Simulation summary

Within DFT (r2SCAN), Zr3Cu4Sn4 (I-42m) is found to have a net spin moment of 0.00 Bohr magnetons per atom.

Within DFT (r2SCAN), BaSrOs2Ir2B4 (P-4m2) is found to have a net spin moment of 0.00 Bohr magnetons per atom.

Within vdW-DF-cx, VO2(R) is found to have a net spin moment of 0.33 Bohr magnetons per atom.

Pu6VO12 (P-1) was studied in r2SCAN+U, where its net spin moment equals 1.53 Bohr magnetons per atom.

Mn2Fe4GeSi (R-3m) was studied in DFT (r2SCAN), where its net spin moment equals 0.00 Bohr magnetons per atom.

Within DFT (r2SCAN), MgMnCu4Zn2 (P4/mmm) is found to have a net spin moment of 0.00 Bohr magnetons per atom.

Ti5Cu3Ga2 (P3m1) was studied in DFT (r2SCAN), where its net spin moment equals 0.07 Bohr magnetons per atom.

Within r2SCAN+U+rVV10, CoC2O4·4H2O (P-1) is found to have a net spin moment of 0.00 Bohr magnetons per atom.

NaAlF5 (C2/c) was studied in DFT (r2SCAN), where its net spin moment equals 0.14 Bohr magnetons per atom.

Sc16RuGa6Al9 (I4/mmm) was studied in DFT (r2SCAN), where its net spin moment equals 0.00 Bohr magnetons per atom.

Tl2MgMnF6 (Fm-3m) was studied in r2SCAN+U, where its net spin moment equals 0.00 Bohr magnetons per atom.

TiPoO4 (I41/a) was studied in r2SCANh, where its net spin moment equals 0.00 Bohr magnetons per atom.

Fr2KCrCl6 (Fm-3m) was studied in r2SCAN+U+rVV10, where its net spin moment equals 0.00 Bohr magnetons per atom.

ZrVS2Se2 (P-6m2) (using the MoVS2Se2 cell parameters) was studied in rVV10, where its net spin moment equals 0.14 Bohr magnetons per atom.

Within vdW-DF-cx, CeTe3 (Cmcm) is found to have a net spin moment of 0.14 Bohr magnetons per atom.

YSnVS5 (P21) was studied in r2SCAN+rVV10, where its net spin moment equals 0.00 Bohr magnetons per atom.

HgCd2S3 (Cmc21) was studied in r2SCAN+rVV10, where its net spin moment equals 0.00 Bohr magnetons per atom.

Within r2SCAN+U, LaCrSbO6 (Cc) is found to have a net spin moment of 0.00 Bohr magnetons per atom.

Pt2PdMn3 (P3m1) (ferromagnetic) was studied in v2-sregTM, where its net spin moment equals 1.67 Bohr magnetons per atom.

CoMnF6 (C2/c) was studied in r2SCAN+U, where its net spin moment equals 0.00 Bohr magnetons per atom.

Sc3TiCo4 (P4/mmm) was studied in DFT (r2SCAN), where its net spin moment equals 0.18 Bohr magnetons per atom.

Within r2SCAN+rVV10, LiVP2Se6 (C2) is found to have a net spin moment of 0.20 Bohr magnetons per atom.

Na5Cu3(PO4)4 (P-1) was studied in DFT (r2SCAN), where its net spin moment equals 0.07 Bohr magnetons per atom.

Within DFT-PBEsol, tetrataenite (FeNi) (-1.2% axial strain in the [001] direction) is found to have a net spin moment of 1.61 Bohr magnetons per atom. When unstrained Fe0.5Ni0.5 (alloy, Fm-3m) is measured, the saturation moment per atom is 1.69 μB (experimental value quoted from Swartzendruber et al.).

Mg4FeO5 (P-1) was studied in r2SCAN+U, where its net spin moment equals 0.00 Bohr magnetons per atom.

Mn3Ta2O8 (I41/a) was studied in B3LYP (remark: in its own antiferromagnetic order), where its net spin moment equals 0.00 Bohr magnetons per atom.

Within vdW-DF2, Sr2Mn2OSe2F2 (I4/mmm) is found to have a net spin moment of 0.00 Bohr magnetons per atom.

The (110) surface of VMn2As (Fm-3m) (8.0 Å film) was studied in DFT-PBEsol (remark: doubtful), where its net spin moment equals 0.26 Bohr magnetons per atom.

Within r2SCAN+U, Ca5Co3Si4O16 (P-1) (remark: the magnetic order is undecided) is found to have a net spin moment of 0.32 Bohr magnetons per atom.

Within r2SCAN+rVV10, KPrSnTe3 (P3m1) (remark: 4f moments left out) is found to have a net spin moment of 0.00 Bohr magnetons per atom.

Ti4Ni2Zn5 (P2/m) was studied in DFT (r2SCAN), where its net spin moment equals 0.01 Bohr magnetons per atom.

perovskite-type GdRh3B was studied in r2SCAN+rVV10, where its net spin moment equals 1.27 Bohr magnetons per atom. Experiment gives it a saturation moment per atom of 1.374 μB (cubic perovskite, ceramic, 2 K, isothermal magnetisation).